First-principles data

3R-AgInO2, Ru-on-Ag substitution, 1-in-7 replacement by HSE06 -> calculated widest gap in the density of states around E_F 0.256 eV, calculated HOMO-LUMO gap 0.256 eV, net spin magnetisation per cell 3 Bohr magnetons [experiment: undoped AgInO2 (R-3m): band gap = 2.0 eV]
ZrS2, vanadium-on-Zr substitution in a sheet, 6.25% V-doped by HISS (remark: doubtful) -> calculated widest gap in the density of states around E_F 1.843 eV, calculated HOMO-LUMO gap 1.843 eV
RbK2I3 (P-3m1) by HSE06 -> calculated widest gap in the density of states around E_F 4.883 eV, calculated HOMO-LUMO gap 4.883 eV
ZrS2I2, As-on-S substitution (site 2 of 2) in a sheet, 1-in-12 replacement by GGA-PBEsol (remark: doubtful) -> calculated widest gap in the density of states around E_F 0.507 eV
Mg2ZrO4 (I41/amd) by vdW-DF3-opt1 -> calculated widest gap in the density of states around E_F 4.581 eV, calculated HOMO-LUMO gap 4.581 eV
2H-SnS2 (P-3m1), Ag substituting for Sn, 1 in 9 by r²SCAN+rVV10 -> calculated widest gap in the density of states around E_F 0.818 eV, calculated HOMO-LUMO gap 0.000 eV [experiment: undoped SnS2 (hexagonal, P-3m1): band gap = 2.22 eV (300 K)]
Lu4Hf3O12 (P-1), P-on-O substitution (site 6 of 6), 1-in-24 replacement by r²SCAN0 (remark: doubtful) -> calculated widest gap in the density of states around E_F 2.957 eV
CdPbO3 (R-3), F-on-O substitution, 1-in-18 replacement by HSE06 -> calculated widest gap in the density of states around E_F 0.643 eV, calculated HOMO-LUMO gap 0.000 eV
YSbS3 (P21/m), P-on-Sb substitution, 1-in-6 replacement by HSE06 -> calculated widest gap in the density of states around E_F 1.389 eV, calculated HOMO-LUMO gap 1.389 eV
Ca2HgBr6 (C2/m) by HISS -> calculated widest gap in the density of states around E_F 3.525 eV, calculated HOMO-LUMO gap 3.525 eV
CsGdS2 (R-3m), neutral vacancy on the Gd sublattice, 28-atom simulation cell by GGA-PBEsol -> calculated widest gap in the density of states around E_F 1.780 eV, calculated HOMO-LUMO gap 0.000 eV
Si5CGe4 (I-4) by RS-DDH -> calculated widest gap in the density of states around E_F 0.999 eV, calculated HOMO-LUMO gap 0.999 eV
YGa6AlN8 (P-42m), neutral Al on the Ga site (site 1 of 3), 32-atom simulation cell by r²SCAN0 -> calculated widest gap in the density of states around E_F 4.123 eV, calculated HOMO-LUMO gap 4.123 eV
karrooite (MgTi2O5) (Cmcm), Ga substituting for Mg, 16.7% Ga by r²SCAN -> calculated widest gap in the density of states around E_F 3.219 eV, calculated HOMO-LUMO gap 0.000 eV [experiment: undoped MgTi2O5 (Cmcm): band gap = 3.6 eV (298 K)]
Ga6NP3As2 (Pm) by M05 (remark: doubtful) -> calculated widest gap in the density of states around E_F 0.875 eV, calculated HOMO-LUMO gap 0.875 eV
GaTaO4 (I41md), Nb-on-Ta substitution, 1-in-8 replacement by RS-DDH -> calculated widest gap in the density of states around E_F 4.371 eV, calculated HOMO-LUMO gap 4.371 eV [experiment: undoped GaTaO4 (P2/c): band gap = 4.61 eV (powder, diffuse reflectance)]